When La2Mg4PdPt [Amm2, No. 38] is calculated with DFT (r2SCAN), the shear modulus is 27.1 GPa, the Young's modulus is 70.7 GPa, the Poisson ratio is 0.30, the density is 5.95 g/cm³, the hydrostatic bulk modulus is 59.8 GPa and the universal anisotropy index is 1.1.
We ran DFT (r2SCAN) on Cu3PSe4 [I-42m] and found that its shear modulus is 30.2 GPa and its Young's modulus is 79.5 GPa.
When TaFeRhZn [F-43m, No. 216] is calculated with DFT (r2SCAN), the shear modulus is 73.1 GPa, the Young's modulus is 183 GPa, the Poisson ratio is 0.25, the density is 12.1 g/cm³ and the universal anisotropy index is 1.7.
When WCrB2 [Amm2, No. 38] is calculated with DFT (r2SCAN), the shear modulus is 208 GPa, the Young's modulus is 504 GPa, the Poisson ratio is 0.21, the density is 11.2 g/cm³, the hydrostatic bulk modulus is 293 GPa and the universal anisotropy index is 0.10.
When C18H22N4O4 [P-1] is calculated with r²SCAN+rVV10, the shear modulus is 9.5 GPa, the Young's modulus is 24.6 GPa, the Poisson ratio is 0.30, the density is 1.44 g/cm³, the hydrostatic bulk modulus is 13.8 GPa and the universal anisotropy index is 17.
We ran DFT (r2SCAN) on Nd4ZnS3 [I4/mmm] and found that its shear modulus is 46 GPa and its Young's modulus is 116 GPa.
When NiCuAuIn [F-43m, No. 216] is calculated with DFT (r2SCAN), the shear modulus is 28.6 GPa, the Young's modulus is 80.6 GPa, the Poisson ratio is 0.41, the density is 12.2 g/cm³, the hydrostatic bulk modulus is 149 GPa and the universal anisotropy index is 23.
We ran DFT (r2SCAN) on Ca2Cu2Si [C2/c, No. 15] and found that its shear modulus is 32.1 GPa, its Young's modulus is 82.1 GPa, its Poisson ratio is 0.28, its density is 4.01 g/cm³, its hydrostatic bulk modulus is 60.7 GPa and its universal anisotropy index is 0.48.
When Ba3CaAu [Pm-3m, No. 221] is calculated with DFT (r2SCAN), the shear modulus is 8.7 GPa, the Young's modulus is 22.2 GPa, the Poisson ratio is 0.28, the density is 4.00 g/cm³, the hydrostatic bulk modulus is 16.8 GPa and the universal anisotropy index is 0.06.
When MoZn2 [P63/mmc] is calculated with DFT (PBEsol), the shear modulus is 92 GPa and the Young's modulus is 236 GPa.
When alpha-quartz SiO2 [P3221, No. 154] is calculated with r²SCAN+U, the shear modulus is 44 GPa and the Young's modulus is 96 GPa. In the lab, it shows a shear modulus of 45 GPa (quartz, isotropic polycrystalline average) and a Young's modulus of 95.6 GPa (single crystal, Hill average of measured single-crystal constants).
We ran r²SCAN+rVV10 on delafossite CuGaO2 and found that its shear modulus is 66 GPa and its Young's modulus is 178 GPa.
We ran DFT (r2SCAN) on NiSnS [Pca21] and found that its shear modulus is 64.8 GPa, its Young's modulus is 162 GPa, its Poisson ratio is 0.25, its density is 6.81 g/cm³, its hydrostatic bulk modulus is 109 GPa and its universal anisotropy index is 0.28.
We ran DFT (r2SCAN) on MgNi3B [Pm-3m, No. 221] and found that its shear modulus is 58 GPa.
When Cu5AgP [P4/mmm, No. 123] is calculated with DFT (r2SCAN), the shear modulus is 33.8 GPa, the Young's modulus is 93.5 GPa, the Poisson ratio is 0.38, the density is 8.21 g/cm³, the hydrostatic bulk modulus is 135 GPa and the universal anisotropy index is 0.22.
We ran DFT (r2SCAN) on BaAg2O2 [I41/amd, No. 141] and found that its shear modulus is 21.2 GPa, its Young's modulus is 57.4 GPa, its Poisson ratio is 0.36, its density is 6.90 g/cm³, its hydrostatic bulk modulus is 59.2 GPa and its universal anisotropy index is 0.86.
We ran DFT (r2SCAN) on CsCl-type LaAg [Pm-3m, No. 221] and found that its shear modulus is 18.0 GPa, its Young's modulus is 48.6 GPa, its Poisson ratio is 0.35, its density is 7.37 g/cm³, its hydrostatic bulk modulus is 55.4 GPa and its universal anisotropy index is 0.34. Experiment gives LaAg (Pm-3m) a bulk modulus of 48.9 GPa (270 K, from measured elastic constants).
We ran DFT (r2SCAN) on Hf2ZrN4 [Cmcm] and found that its shear modulus is 139 GPa and its Young's modulus is 351 GPa.
When C10H10Cl6N2O2U [P-1, No. 2] is calculated with r²SCAN+rVV10, the shear modulus is 4.5 GPa, the Young's modulus is 12.2 GPa, the Poisson ratio is 0.35, the density is 2.43 g/cm³, the hydrostatic bulk modulus is 12.9 GPa and the universal anisotropy index is 5.6.
We ran DFT (r2SCAN) on ErScS3 [Pnma, No. 62] and found that its shear modulus is 39.4 GPa, its Young's modulus is 102 GPa, its Poisson ratio is 0.29, its density is 4.89 g/cm³, its hydrostatic bulk modulus is 79.2 GPa and its universal anisotropy index is 0.68.
We ran r²SCAN+rVV10 on Nb4SiTe4 [Pbam] and found that its shear modulus is 19.6 GPa, its Young's modulus is 48.4 GPa, its Poisson ratio is 0.23, its density is 6.39 g/cm³, its hydrostatic bulk modulus is 21.9 GPa and its universal anisotropy index is 4.5.
We ran r²SCAN+rVV10 on Pb4La2SnTe9 [C2/m] and found that its shear modulus is 13 GPa and its Young's modulus is 34 GPa.
We ran r²SCAN+rVV10 on Th5As4Te [C2/m, No. 12] and found that its shear modulus is 44 GPa and its Young's modulus is 116 GPa.
When Sc2Co [I4/mmm, No. 139] is calculated with DFT (r2SCAN), the shear modulus is 48.6 GPa, the Young's modulus is 120 GPa, the Poisson ratio is 0.24, the density is 4.31 g/cm³, the hydrostatic bulk modulus is 75.4 GPa and the universal anisotropy index is 0.16.
When BaPbS3 [Pnma, No. 62] is calculated with DFT (r2SCAN), the shear modulus is 22 GPa and the Young's modulus is 58 GPa.
We ran DFT (r2SCAN) on Y5Ta2O12 [C2/m, No. 12] and found that its shear modulus is 74 GPa and its Young's modulus is 192 GPa.
We ran DFT (r2SCAN) on LiLa3MnO7 [P21/m, No. 11] and found that its shear modulus is 78 GPa and its Young's modulus is 195 GPa.
We ran DFT (r2SCAN) on Ba3Mg7In2 [P2/m, No. 10] and found that its shear modulus is 15.4 GPa, its Young's modulus is 38.4 GPa, its Poisson ratio is 0.25, its density is 3.40 g/cm³, its hydrostatic bulk modulus is 25.5 GPa and its universal anisotropy index is 0.70.
We ran DFT (r2SCAN) on Mg8PtSn2 [Immm] and found that its shear modulus is 23.0 GPa, its Young's modulus is 59.7 GPa, its Poisson ratio is 0.30, its density is 4.42 g/cm³, its hydrostatic bulk modulus is 49.7 GPa and its universal anisotropy index is 0.76.
We ran DFT (r2SCAN) on Cs2Hg(TeO3)2 [C2/m, No. 12] and found that its shear modulus is 13 GPa and its Young's modulus is 33 GPa.
When AgAlSiTe4 [I-4, No. 82] is calculated with r²SCAN+rVV10, the shear modulus is 19 GPa and the Young's modulus is 49 GPa.
When MnCr2S4 [C2/m] is calculated with DFT (r2SCAN), the shear modulus is 45.3 GPa, the Young's modulus is 112 GPa, the Poisson ratio is 0.24, the density is 3.91 g/cm³, the hydrostatic bulk modulus is 70.0 GPa and the universal anisotropy index is 0.33.